DFT results

crystal & space group & system & functional & remark & result & measured \\
\hline
Li2CuTaO4 & P2/c & - & DFT-HSE06 & - & calculated E$_{gap}$ 3.45 eV & - \\
K$_{3}$AgO$_{2}$ & Ibam & - & DFT-HSE06 & - & calculated E$_{gap}$ 3.11 eV & - \\
hexagonal close-packed zinc & - & at 20 GPa & DFT-PBEsol & - & average DOS within approximately ±0.2 eV of the Fermi level 0.184 states/eV per atom; mean Fermi speed 11.48 10⁵ m/s; orientationally averaged unscreened plasma frequency 8.026 eV; ħω_p,ab 7.173 eV; Drude plasma energy ħω_p along the c axis 9.505 eV; orientation-averaged ρλ product 10.70 10⁻¹⁶ Ω m² & Zn (P63/mmc) at ambient pressure: plasma energy 10.01 eV, plasma energy 10 eV \\
MnCr$_{5}$O$_{16}$ & P2$_{1}$/c & metal: Li, role: cathode & r2SCAN+U & - & V$_{avg}$ (vs. Li, lower cutoff 1.5 V) 3.18 V; capacity for lithium uptake on discharge to 1.5 V 657 mAh/g; volume expansion on discharge to 1.5 V vs. Li metal 2 % & - \\
2H-SiC & P63mc & - & DFT-PBEsol & - & calculated E$_{gap}$ 2.12 eV & band gap 3.3 eV (2H, 298 K, indirect, approximate) \\
tetragonal TlInSe2 & I4/mcm & - & r2SCAN, of the electrons alone, at long wavelengths & - & birefringence Δn 0.151; refractive index 2.905 & refractive index 3.26 (at 1150 nm, along c, Sellmeier fit to earlier ellipsometry data) \\
Cu$_{2}$RhAg & P3m1 & - & DFT-r2SCAN & - & orientation-averaged ρλ product 7.949 10⁻¹⁶ Ω m²; basal-plane ρλ 6.552 10⁻¹⁶ Ω m²; bulk resistivity × MFP, c direction 13.85 10⁻¹⁶ Ω m²; Poisson's ratio ν$_{H}$ in the Hill approximation 0.351; longitudinal wave velocity of the polycrystalline aggregate 4.806 km/s; v$_{t}$ (polycrystal) 2.305 km/s & - \\
K4PdSn4 & P42/nmc & - & DFT-PBE & - & volumetric mass density 3.66 g/cm³; formation energy with respect to competing phases 21 meV atom⁻¹; energy of cohesion 2.51 eV per atom & - \\
SrCaSbH & Cmcm & - & DFT-HSE06 & - & calculated minimum vertical gap between the valence and conduction bands 2.04 eV; volumetric mass density 3.99 g/cm³; formation energy with respect to competing phases -54 meV atom⁻¹ & - \\
Ti$_{3}$Mo$_{2}$Ga$_{3}$H & P6$_{3}$/mcm & - & DFT-r2SCAN & - & volumetric mass density 7.09 g/cm³; formation energy with respect to competing phases 15 meV atom⁻¹; energy of cohesion 4.43 eV per atom; electronic density of states at the Fermi level N(E$_{F}$) 0.67 per eV per atom & - \\
TiBrF3 & Cmc21 & - & rev-vdW-DF2 & - & volumetric mass density 3.30 g/cm³ & - \\
Ca$_{2}$Hg$_{2}$Te & R$\bar{3}$m & - & DFT-r2SCAN & - & spin polarization of the current (negative for minority spin) 0.0 %; lowest plasma frequency ω$_{p}$ along any direction 3.08 eV; maximum directional plasma frequency ω$_{p}$,max 3.15 eV; ρ$_{0λ}$ 32.0 10⁻¹⁶ Ω m²; best-axis ρλ product 31.4 10⁻¹⁶ Ω m²; ρ × λ (worst-case axis) 33.4 10⁻¹⁶ Ω m² & - \\
ZnTiN2 & Pna21 & - & DFT-HSE06 & - & calculated E$_{gap}$ 3.54 eV & - \\
LaAu$_{2}$ & P$\bar{6}$2m & - & DFT-r2SCAN & - & elastic shear modulus 23 GPa; Young's modulus 63 GPa & - \\
arsine (AsH$_{3}$) & P2$_{1}$3 & - & r2SCAN+D4 & - & volumetric mass density 2.13 g/cm³; formation energy with respect to competing phases 88 meV atom⁻¹ & AsH3 (phase not stated): density 1.96 g/cm³ (103 K) \\
Na3YBi2 & P-3m1 & - & r2SCAN+rVV10 & - & magnetization M 0.00 Bohr magnetons per atom & - \\
MgZn$_{2}$CdSe$_{4}$/Ga$_{3}$InAs$_{4}$ heterostructure with a cation-first interface and +0.4% strain in Ga$_{3}$InAs$_{4}$ & - & - & DFT-PBEsol & - & magnitude of the lattice strain in the barrier layer 0.540 % & - \\
CaTl3 & Pm-3m & - & DFT-PBEsol & - & average DOS within approximately ±0.2 eV of the Fermi level 0.548 states/eV per atom; mean Fermi speed 8.945 10⁵ m/s; Hill shear modulus 15.76 GPa; Hill-averaged Young's modulus 41.69 GPa; C11 52.91 GPa; C12 32.25 GPa & - \\
Th$_{3}$Pt$_{3}$Bi$_{4}$ & I$\bar{4}$3d & - & DFT-PBE & - & volumetric mass density 13.51 g/cm³; formation energy with respect to competing phases -114 meV atom⁻¹; energy of cohesion 5.47 eV per atom & - \\
CaCu$_{2}$Al$_{3}$ & P6/mmm & - & DFT-r2SCAN & - & width of the hyperbolic energy window 0.00 eV; chroma √(a*² + b*²) 2; lightness in CIE L*a*b* colour space 84; CIELAB red–green component 0.00; b* 2; minimum plasma frequency over polarization directions 5.53 eV & - \\
TlY$_{3}$Se$_{5}$ & P2$_{1}$/m & - & DFT-HSE06 & - & calculated E$_{gap}$ 2.11 eV & - \\
LiLuO$_{2}$ & I4$_{1}$/amd & - & DFT-HSE06 & - & calculated E$_{gap}$ 5.89 eV & - \\
BeB$_{2}$O$_{4}$ & I$\bar{4}$2d & - & DFT-HSE06 & - & calculated minimum vertical gap between the valence and conduction bands 9.94 eV; volumetric mass density 3.45 g/cm³ & - \\
ordered CsBr$_{2.25}$Cl$_{0.75}$ & Pm & gap: HSE06, wavelength: 589, thickness: 500 & r2SCAN+rVV10 with independent particles and HSE06's gap, where absorption reaches 1 per μm & by direct transitions alone, 0.06 eV above the indirect gap & threshold energy hν for an absorption coefficient of 1 per micron 3.47 eV & - \\